Computed values

## AgCrSe2 in No. 166
r2SCAN meta-GGA results
antiferromagnetic transition temperature: 109 K
magnetic transition temperature from mean-field theory (MFT): 201 K
Curie–Weiss temperature: 182 K
spin wave (SW) bandwidth W_SW: 55 meV
maximum spin-wave velocity: 2.0 km/s
observed: AgCrSe2 (R3m): Curie-Weiss temperature = 75 K (from the magnetic susceptibility, on a single crystal)

## double perovskite La2CoPtO6
r²SCAN+U results
antiferromagnetic transition temperature: 10 K
magnetic transition temperature from mean-field theory (MFT): 15 K
Curie–Weiss temperature: -6.8 K
spin wave (SW) bandwidth W_SW: 3.3 meV
maximum spin-wave velocity: 1.7 km/s
lowest magnon velocity: 0.99 km/s

## Pb2CoWO6 in No. 12
r²SCAN+U results
antiferromagnetic transition temperature: 20 K
magnetic transition temperature from mean-field theory (MFT): 27 K
Curie–Weiss temperature: -28 K
spin wave (SW) bandwidth W_SW: 4.7 meV
maximum spin-wave velocity: 3.3 km/s
observed: Pb2CoWO6 (phase not stated): Néel temperature = 9 K (approximate)

## BiCrO3 in No. 161
r²SCAN+U results
antiferromagnetic transition temperature: 57 K
magnetic transition temperature from mean-field theory (MFT): 79 K
Curie–Weiss temperature: -81 K
spin wave (SW) bandwidth W_SW: 15 meV
maximum spin-wave velocity: 4.9 km/s
observed: BiCrO3 (monoclinic C2/c): Néel temperature = 111 K (dc magnetic susceptibility); BiCrO3 (C2/c): Curie-Weiss temperature = -351 K (fitted between 250 and 400 K, from the magnetic susceptibility, on a polycrystal)